Computed values

At the HISS level, triclinic YSO (P1, no. 1) (Cm atomic arrangement with 64% mixed pairs) shows a computed band gap E_g of 4.1 eV.
At the PBE0 level, the F_O–N_O complex in periclase (magnesium monoxide) shows a trap level E_t − E_v (2+/1+) of 0.98 eV and a trap level E_t − E_v (1+/0) of 2.38 eV.
According to r2SCAN+rVV10, monoclinic Y8Bi3Sb3 (C2, no. 5) has a maximum ρλ over the transport axes of 75.2 ×10⁻¹⁶ Ω m² and a transport spin polarization P_t of 40 %.
At the r²SCAN level, orthorhombic molybdenum hemicarbide (Mo2C) (Pbcn, no. 60) shows a calculated density of 9.09 g/cm^3, a decomposition energy (negative if stable) of -27 meV/atom, a cohesion energy of 6.42 eV per atom and a DOS at E_F of 0.52 per eV per atom. When it is measured, the density is 9.06 g/cm³ (orthorhombic, X-ray density). When Mo2C (β, hexagonal, P63/mmc) is measured, the cohesive energy is 7.18 eV per atom (atomization energy from thermochemical data at 298 K).
According to r2SCAN+SOC, Bi3NbO7 (P-1) has a valence-band spin-splitting energy of 0.00 meV, a valence-band spin-splitting constant of 0.00 eV Å, a conduction-band spin splitting of 0.00 meV and a spin-splitting coefficient α_CB of 0.00 eV Å.
At the PET-OMAD-S (machine-learned potential) level, Mn (Fm-3m) shows a VRH Poisson's ratio of 0.369, a longitudinal wave velocity of the polycrystalline aggregate of 6.601 km s⁻¹, a transverse wave speed c_T in a polycrystalline solid of 3.007 km s⁻¹ and a Debye temperature from elastic wave velocities of 462.8 K. When Mn (A12, I-43m) is measured, the transverse speed of sound is 3280 m/s. When Mn (I-43m) is measured, the longitudinal speed of sound is 5.56 km/s (298 K) and the Debye temperature is 485 K (polycrystal, from elastic constants, ultrasonic pulse sound velocities). When Mn (α, complex cubic, I-43m) is measured, the Poisson's ratio is 0.24.
According to r²SCAN, tetragonal DyCu4Ga8 (I4/mmm, no. 139) has a formation energy of -0.2 eV per atom.
At the HSE06 level, tetragonal In2BP3 (I-4m2, no. 119) (under biaxial strain of -0.5% in the (001) plane) shows a computed band gap E_g of 1.1 eV.
At the r²SCAN level, orthorhombic BaIn3 (Cmcm, no. 63) shows a real dielectric function ε_1(633 nm) of -3.4 and an optical dielectric constant (imaginary part, 633 nm) of 33.
At the r2SCAN+rVV10 level, amorphous Sb29Ge20Si20Te31 (remark: a learned potential made the glass) shows a harmonic phonon specific heat at 500 K of 0.256 J/(g K) and a harmonic phonon specific heat at 600 K of 0.258 J/(g K).
At the r²SCAN level, Sr3CaAu (Cm) shows an average Bader volume per Sr atom of 39.6 Å^3, an average Bader volume per Ca atom of 37.4 Å^3 and an average Bader volume per Au atom of 57.2 Å^3.
At the r2SCAN+rVV10 level, Cu2HgSiS4 (010) [Pmn2_1] on a Cs2ZrCl6 (111) [Fm-3m] substrate shows a W_sep of 0.25 J m-2, a shortest nearest-neighbour distance across the interface of 3.48 Å and an interfacial dipole of 0.32 eV.
According to r2SCAN with HSE06 band edges, the point defect V_P in γ-manganese tetraphosphide (4a (0.29, 0.06, 0.52)) (remark: further charges may be stable) has an emission FWHM at 300 K for hole capture in charge state -1 of 0.19 eV.
According to PBEsol, Ru2FeSi (Fm-3m) has a highest magnetic moment on any atom of 2.85 Bohr magnetons, a net magnetization of 0.87 T, an absolute spin polarisation at the Fermi level of 55 % and an energy gain of the FM state over the most stable alternative spin configuration of 60 meV per magnetic atom. As measured, Ru2FeSi (Fm-3m) has an ordered moment of 3.7 μB (Heusler, L21/B2, for Fe, 4.2 K).
At the r²SCAN level, orthorhombic Nd2ZnSi3 (Imm2, no. 44) shows a modulus of elasticity in shear of 65 GPa and a Young's modulus of 158 GPa.
At the r²SCAN level, cubic ScHfMn4 (F-43m, no. 216) shows a real dielectric function ε_1(633 nm) of -2.1 and an optical dielectric constant (imaginary part, 633 nm) of 22.